r2SCAN run on Cu2Mg5Gd in Immm, orthorhombic finished: average volume per atom = 20.8 Å3/atom
r2SCAN run on Pr2Rh3Ge5 in Ibam (remark: 4f moments left out; the magnetic order is undecided) finished: maximum magnetic moment on an individual atom = 0.18 Bohr magnetons, spontaneous magnetization = 0.00 T, magnitude of the spin polarisation of the Fermi-level density of states = 0.0 %, lowest energy among non-FM spin configurations, referenced to FM = -2 meV per magnetic atom
PET-OMat-S (machine-learned potential) run on Fe6NiPt in P4/mmm, 1 + 1 superlattice (remark: doubtful: it relaxed to a cell whose proportions differ from the given one's by over 8%) finished: G_H = 49.09 GPa, VRH-averaged elastic modulus E = 131.4 GPa, elastic stiffness c11 = 187.9 GPa, elastic stiffness c12 = 84.92 GPa, elastic stiffness c13 = 129.1 GPa, elastic stiffness c33 = 159.5 GPa
PET-OMat-S (machine-learned potential) run on YC6 in Pm-3m, cubic finished: average volume per atom = 9.4 Å3/atom
r2SCAN run on full-Heusler VRu2Ge finished: computed VBM–CBM gap = 0.00 eV
WC run on PbSn3Te4 in Pm-3m, cubic finished: formation energy referenced to the Fm-3m phases of PbTe and SnTe = 4.650 meV atom⁻¹
anisotropic Eliashberg theory in r²SCAN run on NiYAsO in P4/nmm, tetragonal finished: anisotropic Eliashberg T_c (r2SCAN) = 2.2 K
r2SCAN run on Ba2Si2TeO8 in P4bm, tetragonal finished: net magnetization = 0.00 μ_B/atom
r2SCAN run on RuTh2Si3 in C222_1, orthorhombic finished: ρ = 8.74 g cm⁻³, signed distance to the hull of all other phases (positive above) = 14 meV atom⁻¹, cohesive energy per atom = 6.21 eV atom⁻¹, total DOS at the Fermi energy = 0.51 per eV per atom
r2SCAN run on LiInS2 in Pm (remark: without LO-TO splitting) finished: top zone-centre optical mode = 438 cm⁻¹; vs experiment: LiInS2 (Pna21): highest zone-centre phonon 400 cm⁻¹ (at room temperature, by infrared reflectivity, on a single crystal)
LDA run on MgSb2 in I4/mcm, tetragonal finished: electronic DOS in a window of about ±0.2 eV centered on the Fermi energy = 0.443 states/eV per atom
r2SCAN run on Rh2NiHf3As3 in P3m1, trigonal finished: net magnetization = 0.00 μ_B/atom
r2SCAN run on CoCs3F6 in Fm-3m, cubic finished: net magnetization = 0.00 μ_B/atom
r²SCAN+rVV10 run on AgNaTe6 in R-3m, rhombohedral finished: net magnetization = 0.00 μ_B/atom
SCAN run on cadmium(II) telluride, ε_biax = +1.5% in the (001) plane finished: average volume per atom = 34.8 Å3/atom; vs experiment: unstrained CdTe (F-43m): volume 34.01 Å³/atom (diffraction)
r²SCAN+U fit to orders run on Ba2CoWO6 in Fm-3m, transition: Néel finished: mean-field Néel temperature T_N from energy mapping = 28 K, paramagnetic Curie temperature θ_p by total-energy mapping of magnetic orders = -28 K, spin-wave bandwidth from exchange constants fitted to magnetic orderings = 5 meV
r²SCAN+rVV10 run on Cu3Pt in Pm-3m, cubic finished: enthalpy of formation = -0.15 eV atom⁻¹; vs experiment: formation enthalpy -43.2 kJ/mol
PBEsol run on lanthanum yttriate in P3m1, trigonal, 7.5 GPa finished: static k value = 18.6; vs experiment: LaYO3 (Pnma): static permittivity 29 (film, La2O3 and Y2O3 combined 1:1)
DD-RSH-CAM with spin-orbit coupling run on SnTl4S4 in P-42_1c, tetragonal finished: computed VBM–CBM gap = 1.66 eV; vs experiment: SnTl4S4 (monoclinic): band gap 1.31 eV
r²SCAN+D4 run on Cu4SI2 in C2, monoclinic finished: electron effective mass for density of states calculations = 0.32 m0, minimum energy separation to the next conduction band for states near the CBM = 1.46 eV, m*_e along the lightest axis = 0.27 m0, electron effective mass in the heaviest direction = 0.43 m0, energy separation to the next conduction band at the CBM = 1.50 eV, hole DOS mass = 2.20 m0
EAM (force field) run on titanium in Fm-3m, cubic finished: average volume per atom = 17.8 Å3/atom; vs experiment: Ti (P63/mmc): volume 17.64 Å³/atom (diffraction)
r²SCAN+rVV10 run on ArNiF4 in P2_1/c, monoclinic finished: average volume per atom = 15.2 Å3/atom
PBEsol run on tin(II) oxide, substitutional Sb impurity at the Sn site (SbSn) in a sheet, Sb doping level: 25% finished: distance between the outermost atomic planes = 2.469 angstrom
HSE06 run on TmRb3O3 in C2/m, monoclinic (remark: 4f levels left out) finished: computed VBM–CBM gap = 3.54 eV